Computed values

Measurements on ZrO2 (P42/nmc) find a density of 6.09 g/cm³ (tetragonal, ceramic, Y2O3-stabilised). According to vdW-DF3-opt2, t-ZrO2 has a density ρ of 6.06 g cm⁻³ and an E_hull (compound itself excluded from the hull) of 24 meV/atom.

According to DFT-r2SCAN, NiGeS [Pmn2_1] has a cell volume per atom of 15 Å3/atom.

According to DFT-r2SCAN, AlCr5S8 [F-43m] has a calculated bandgap of 0.6 eV.

According to r²SCAN+U, NaUWO6 [P2_1] has a calculated bandgap of 2.1 eV.

According to DFT-PBE, Ta2CSi [Pmm2] has a formation energy from the elements of -0.2 eV atom⁻¹.

In the lab, unstrained In2Te3 (F-43m) shows a volume of 35.18 Å³/atom (diffraction). At the PBE+D3(BJ) level, Bi2Te3-type In2Te3 (+2.4% biaxial strain in the (0001) plane) shows a cell volume per atom of 31 Å3/atom.

As measured, Ti (P63/mmc) has a volume of 17.66 Å³/atom (diffraction). According to DFT-r2SCAN, Ti [Fm-3m] has a cell volume per atom of 17 Å3/atom.

According to PET-OMAD-S (machine-learned potential), AlB2P2As [I-4m2] has a min. optical phonon freq. at Γ (imag. as negative) of 144.6 1/cm.

At the DD-r²SCANH with spin-orbit coupling level, rhombohedral CsPbF3 shows an excess of the smallest direct bandgap over the fundamental bandgap at the DD-r2SCANH level of 0.04 eV.

According to DFT-PBEsol, the (11-20) surface of K4ZnP2 [R-3m] (5.6 Å film) has a calculated bandgap of 0.6 eV.

At the DFT-r2SCAN level, Y2NiGe3 [P6/mmm] shows a cell volume per atom of 20 Å3/atom.

At the DFT-r2SCAN level, Y5In2As [Cmcm] shows a majority-minus-minority spin polarisation of the current of 0.0 %, a smallest principal plasma frequency of 0.77 eV, a max. eigenvalue of the ω_p tensor of 1.61 eV, a product of bulk resistivity and electron mean free path of 64.5 10⁻¹⁶ Ω m², a resistivity × electron MFP, best axis of 39.1 10⁻¹⁶ Ω m² and a resistivity–mean free path product along the least favorable axis of 125.5 10⁻¹⁶ Ω m².

As measured, Si (Fd-3m) has a shear modulus of 66.5 GPa, a Young's modulus of 170 GPa (single crystal, bulk value), a C11 of 166 GPa (diamond, ultrasonic wave propagation), a C12 of 63 GPa (single crystal) and a C44 of 80.36 GPa. According to PET-OMAD-S (machine-learned potential), diamond cubic Si [Fd-3m] has a Hill-averaged shear modulus G_H of 50.73 GPa, a Young's modulus E in the Hill approximation of 127.6 GPa, a single-crystal elastic constant C11 of 137.4 GPa, a single-crystal elastic constant C12 of 63.01 GPa, a single-crystal elastic constant C44 of 62.44 GPa and a highest Γ-point phonon frequency of the simulation cell of 506.0 1/cm.

At the DFT-r2SCAN level, Cs3RbAl4Cl16 [Pm] shows a density ρ of 2.49 g cm⁻³, an E_hull (compound itself excluded from the hull) of 0 meV/atom and an atomization energy per atom of 3.66 eV atom⁻¹.

At the DFT-HSE06 level, Ba2PdTeO6 [Fm-3m] shows a net magnetization of 0.0 μB per atom.

At the SevenNet-0+D3(BJ) (machine-learned potential) level, an atomically thin sheet of GeAsSe [Pnna] (2 layers) shows a cleavage energy E_cl of 0.3 J/m².